With r²SCAN, we obtain for Fe2Rh5Pt5 in C2/m, No. 12 a mean atomic volume of 14.2 Å^3/atom.

With PET-OMAD-S (machine-learned potential), we obtain for K2PtCl6 in P4/mnc a mean atomic volume of 25.7 Å^3/atom. Experiment gives K2PtCl6 (Fm-3m) a volume of 25.24 Å³/atom (120 K, diffraction).